First-principles data

| formula | symmetry | system | method | remark | result | expt. |
|---|---|---|---|---|---|---|
| H2 I1 S1 Tl1 | Pmma | - | r2SCAN+rVV10 | - | nearest neighbours (H–S) 1.36 Å; nearest neighbours (H–I) 2.75 Å; nearest neighbours (Tl–S) 3.34 Å | - |
| C1 Ga2 Mo2 | P6<sub>3</sub>/mmc | C 1s core level, reference: graphite, in space group 194 | DFT-r2SCAN | - | binding energy from the Fermi level 283.62 eV; binding energy shift -0.78 eV; initial state part of the shift 0.40 eV; screening part of the shift -1.17 eV | - |
| Zn3Hg3Se5Te | C2/m | - | MS1 | - | density of states within about 0.4 eV of the Fermi level 0.281 states/eV per atom | - |
| Ta16Au3Ge3C8 | Imm2 | - | DFT-r2SCAN | - | net moment 0.00 μB/atom | - |
| Al2 Ru3 Zr1 | Cmmm | - | DFT-r2SCAN | - | bulk modulus 207 GPa | - |
| TaPt2 | Immm | +1.2% shear strain between [100] and [010] | PET-MAD-S 1.6 (machine-learned potential) | - | energy relative to the unstrained cell 0.971 meV/atom; shear stress 1.604 GPa | - |
| spinel CdCr2S4 | Fd-3m | - | BEEF-vdW | - | spin moment of Cr 2.81 μB | ordered moment 3 μB (normal cubic spinel, single crystal, for Cr, 2 K, SQUID magnetometry) |
| melt-quenched amorphous ZrO<sub>2</sub>-Al<sub>2</sub>O<sub>3</sub>-Nb<sub>2</sub>O<sub>5</sub> (20.4 mol% Al<sub>2</sub>O<sub>3</sub> and 7 mol% Nb<sub>2</sub>O<sub>5</sub>, balance ZrO<sub>2</sub>) | - | - | r2SCAN+rVV10 | a learned potential made the glass | density 4.88 g/cm³ | - |
| silicon triboride | Imma | - | derived from r2SCAN and from diffusion Monte Carlo on cohesion (with LDA's fixed nodes) | - | cohesive energy per volume by diffusion Monte Carlo 0.562 eV/Å³ | - |
| O7 P2 Te1 | P-1 | - | DFT-r2SCAN | - | strongest infrared line 908 cm-1; strongest infrared line's intensity 2298 km/mol; total infrared intensity 11145 km/mol; highest polar longitudinal frequency 1288 cm-1 | - |
| MgRh3O6 | P2/m | - | DFT-r2SCAN | - | states at the Fermi level per eV per atom of its element (Rh 4d) 0.78; states at the Fermi level per eV per atom of its element (O 2p) 0.21 | - |
| Cr1 Mn3 S6 | R-3 | at 600 K | DFT-r2SCAN | - | cubic forces at classical thermal displacements percent of harmonic 29; four phonon percent of heat carrying phonons scattering 8; tunnelling percent of conductivity 29 | - |
| Ag4Pd4Ge | I4/mmm | - | rev-vdW-DF2 | - | energy of formation -0.10 eV/atom | - |
| Ti2Bi | I4/mmm | - | rMS-RPBEl | - | density of states within about 0.2 eV of the Fermi level 1.152 states/eV per atom | - |
| Hf1 Re1 Si1 | P-62m | - | DFT-r2SCAN | - | elastic constant (C11) 430 GPa; elastic constant (C12) 142 GPa; elastic constant (C13) 150 GPa; elastic constant (C33) 352 GPa; elastic constant (C44) 174 GPa | - |
| K12 O6 Ta1 | R-3 | - | DFT-r2SCAN | - | volume 35.4 Å³/atom | - |
| Au1 Pd2 Sc1 | Pmmn | - | DFT-r2SCAN | - | quadrupole coupling size (Pd) 49.8 MHz; highest NQR line (Pd) 14.8 MHz | - |
| In1 Sb1 Te3 | R3m | - | r2SCAN+rVV10 | - | bulk over shear modulus 2.79; longitudinal sound speed 2.65 km/s; transverse sound speed 1.31 km/s; mean sound speed 1.47 km/s; Debye temperature 137 K; minimum lattice thermal conductivity 0.29 W/(m K) | - |
| C7H3Br2NO5 | P21/c | - | r2SCAN+rVV10 | - | energy of formation -0.33 eV/atom | - |
| C2 Fr1 La1 O6 | C2/c | - | DFT-HSE06 | - | calculated band gap 6.01 eV | - |
| Ca2CoWO6 | C2/m | - | r2SCAN+U | - | net moment 0.00 μB/atom | - |
| Au1 Y3 Zn2 | P4/mmm | - | DFT-r2SCAN | - | plasma frequency 3.81 eV; rms Fermi velocity 4.26 ×10⁵ m/s; resistivity times mean free path 15.2 ×10⁻¹⁶ Ω m²; lowest plasma frequency 3.31 eV; highest plasma frequency 4.04 eV; resistivity times mean free path along best axis 13.8 ×10⁻¹⁶ Ω m² | - |
| CaIn2CrF6 | Pmmn | - | r2SCAN+U | - | largest spin moment within a sphere 3.06 μB | - |
| Na2 Pt1 S2(010) surface | Immm | 6.6 Å film | DFT-r2SCAN | - | calculated smallest direct gap 2.106 eV | - |